Task: estimate the r²SCAN result for PdNiSn₂ (P-3m1, No. 164).
Answer: minimum optical phonon frequency ω_min at the Γ point (imaginary modes negative) 131.7 cm-1

Task: estimate the PET-MAD-S 1.6 (machine-learned potential) result for AgIn (P-6m2, No. 187).
Answer: minimum optical phonon frequency ω_min at the Γ point (imaginary modes negative) 70.40 cm-1

Task: estimate the SevenNet-0 (machine-learned potential) result for AuInSn (P4/nmm).
Answer: minimum optical phonon frequency ω_min at the Γ point (imaginary modes negative) 28.16 cm-1

Q: What does EAM (force field) give for TaMo₂ (P-3m1, No. 164)?
A: The minimum optical phonon frequency ω_min at the Γ point (imaginary modes negative) is 124.5 cm-1.

Task: estimate the MEAM (force field) result for L11 PtCu (R-3m) (+1% biaxial strain in the (0001) plane).
Answer: minimum optical phonon frequency ω_min at the Γ point (imaginary modes negative) 101.3 cm-1

Task: estimate the GGA-PBEsol result for ZnO (P = 4 GPa).
Answer: minimum optical phonon frequency ω_min at the Γ point (imaginary modes negative) 89.28 cm-1, mean phonon thermal conductivity κ_ph at a temperature of 300 K 45.57 W/mK, κ_L perpendicular to c at 300 K 42.33 W/mK, lattice thermal conductivity parallel to c (300 K) 52.03 W/mK and orientation-averaged phonon thermal conductivity at 300 K for isotopically pure material 51.27 W/mK
In experiments on ZnO (P63mc) at ambient pressure, the thermal conductivity is 60 W/(m K) (ceramic, 298 K, 0.5% porosity) and the thermal conductivity is 54 W/(m K) (single crystal, along c, 300 K). In experiments on ZnO (wurtzite, P63mc) at ambient pressure, the thermal conductivity is 60 W/(m K) (in the basal plane).

Task: estimate the SevenNet-0 (machine-learned potential) result for RuCoNiAl3 (P4mm).
Answer: minimum optical phonon frequency ω_min at the Γ point (imaginary modes negative) 101.6 cm-1

Q: What does r²SCAN give for RuNi (R-3m, No. 166)?
A: The minimum optical phonon frequency ω_min at the Γ point (imaginary modes negative) is 139.6 cm-1.

Q: What does PET-MAD-S 1.6 (machine-learned potential) give for ScAlP₂ (P-4m2, No. 115)?
A: The minimum optical phonon frequency ω_min at the Γ point (imaginary modes negative) is 113.8 cm-1.

Task: estimate the LAK result for CdTe (-1% (001) biaxial strain).
Answer: minimum optical phonon frequency ω_min at the Γ point (imaginary modes negative) 131.2 cm-1

Task: estimate the optB88-vdW result for SnGe₃S₄ (Pm, No. 6).
Answer: minimum optical phonon frequency ω_min at the Γ point (imaginary modes negative) 32.65 cm-1

Q: What does r²SCAN give for hexagonal MgB₂?
A: The minimum optical phonon frequency ω_min at the Γ point (imaginary modes negative) is 340.5 cm-1, the ρ_ab (phonon-limited, 300 K) is 6.691 μΩ·cm, the phonon-limited resistivity along the c axis at 300 K is 6.430 μΩ·cm, the λ_ep is 0.690 and the electron mean free path at 300 K is 18.29 nm.
In the lab, it shows a resistivity of 10 μΩ cm (AlB2 type, 300 K, clean sample), a resistivity of 9.6 μΩ cm (polycrystal, 300 K) and an electron–phonon coupling constant of 0.9 (by McMillan's formula, from measured Tc and average phonon energy, mu* = 0.1 assumed).